First-principles data

trigonal Pd₂Pt₇ (No. 162) was studied in DFT-r2SCAN, where its shear modulus G equals 59.1 GPa, its E equals 164 GPa, its Poisson's ratio equals 0.39, its density equals 19.2 g/cm³, its bulk modulus equals 245 GPa and its universal anisotropy factor A_U equals 0.40. Within DFT-r2SCAN, hexagonal SrPt₂Au₃ (No. 191) is found to have a shear modulus G of 45.2 GPa, an E of 121 GPa, a Poisson's ratio of 0.34, a density of 14.6 g/cm³, a bulk modulus of 126 GPa and a universal anisotropy factor A_U of 0.19. Within DFT-r2SCAN, orthorhombic VGe (No. 63) is found to have a shear modulus G of 89.4 GPa, an E of 214 GPa, a Poisson's ratio of 0.20, a density of 6.95 g/cm³, a bulk modulus of 117 GPa and a universal anisotropy factor A_U of 0.83. In experiments on MoCo2B4 (Immm), the Young's modulus is 420 GPa (nanoindentation). orthorhombic MoCo₂B₄ (No. 71) was studied in DFT-r2SCAN, where its shear modulus G equals 198 GPa, its E equals 494 GPa, its Poisson's ratio equals 0.24, its density equals 7.53 g/cm³, its bulk modulus equals 322 GPa and its universal anisotropy factor A_U equals 0.03. Experimentally, Li2SO4 (P21/c) has a density of 2.22 g/cm³ (298 K). Experimentally, Li2SO4 (fcc, Fm-3m) has a bulk modulus of 19.7 GPa (single crystal, 920 K, calculated from measured elastic constants, Brillouin scattering). Within DFT-r2SCAN, monoclinic lithium sulfate is found to have a shear modulus G of 18.5 GPa, an E of 48.1 GPa, a Poisson's ratio of 0.30, a density of 2.24 g/cm³, a bulk modulus of 39.6 GPa and a universal anisotropy factor A_U of 0.25. Within r²SCAN+rVV10, Y2ZrSb3 (I4/mmm) is found to have a shear modulus G of 45.0 GPa, an E of 113 GPa, a Poisson's ratio of 0.25, a density of 6.35 g/cm³, a bulk modulus of 75.9 GPa and a universal anisotropy factor A_U of 1.5. cubic Mn₃Pd₂₀P₆ (No. 225) was studied in DFT-r2SCAN, where its shear modulus G equals 40.9 GPa, its E equals 113 GPa, its Poisson's ratio equals 0.39, its density equals 9.53 g/cm³, its bulk modulus equals 169 GPa and its universal anisotropy factor A_U equals 0.10. Within DFT-r2SCAN, orthorhombic La₂(HPO₃)₃ (No. 62) is found to have a shear modulus G of 27.6 GPa, an E of 72.9 GPa, a Poisson's ratio of 0.32, a density of 4.00 g/cm³, a bulk modulus of 65.8 GPa and a universal anisotropy factor A_U of 1.5. Within DFT-r2SCAN, monoclinic AgBi₂Cu₃O₇ (No. 10) is found to have a shear modulus G of 19 GPa and an E of 55 GPa. orthorhombic Ta₉As (No. 63) was studied in r²SCAN+rVV10, where its shear modulus G equals 71 GPa and its E equals 192 GPa. tetragonal SrYPt₄Si₄ (No. 99) was studied in DFT-r2SCAN, where its shear modulus G equals 44.8 GPa, its E equals 122 GPa, its Poisson's ratio equals 0.36, its density equals 10 g/cm³, its bulk modulus equals 142 GPa and its universal anisotropy factor A_U equals 2.0. YInSe2 (R-3m) was studied in r²SCAN+rVV10, where its shear modulus G equals 25.3 GPa, its E equals 63.3 GPa, its Poisson's ratio equals 0.25, its density equals 5.36 g/cm³, its bulk modulus equals 42.9 GPa and its universal anisotropy factor A_U equals 0.69. Within DFT-r2SCAN, tetragonal ZrFeCoGe₂ (No. 119) is found to have a shear modulus G of 55.3 GPa, an E of 147 GPa, a Poisson's ratio of 0.33, a density of 7.72 g/cm³, a bulk modulus of 147 GPa and a universal anisotropy factor A_U of 0.32. Within DFT-r2SCAN, tetragonal TaRhPdPt (No. 119) is found to have a shear modulus G of 110 GPa, an E of 291 GPa, a Poisson's ratio of 0.32, a density of 16.1 g/cm³, a bulk modulus of 265 GPa and a universal anisotropy factor A_U of 0.82. monoclinic Ca₂CuGe (No. 11) was studied in DFT-r2SCAN, where its shear modulus G equals 27.0 GPa, its E equals 66.6 GPa, its Poisson's ratio equals 0.23, its density equals 3.68 g/cm³, its bulk modulus equals 40.6 GPa and its universal anisotropy factor A_U equals 0.50. orthorhombic TmRhSb (No. 62) was studied in DFT-r2SCAN, where its shear modulus G equals 42 GPa and its E equals 113 GPa.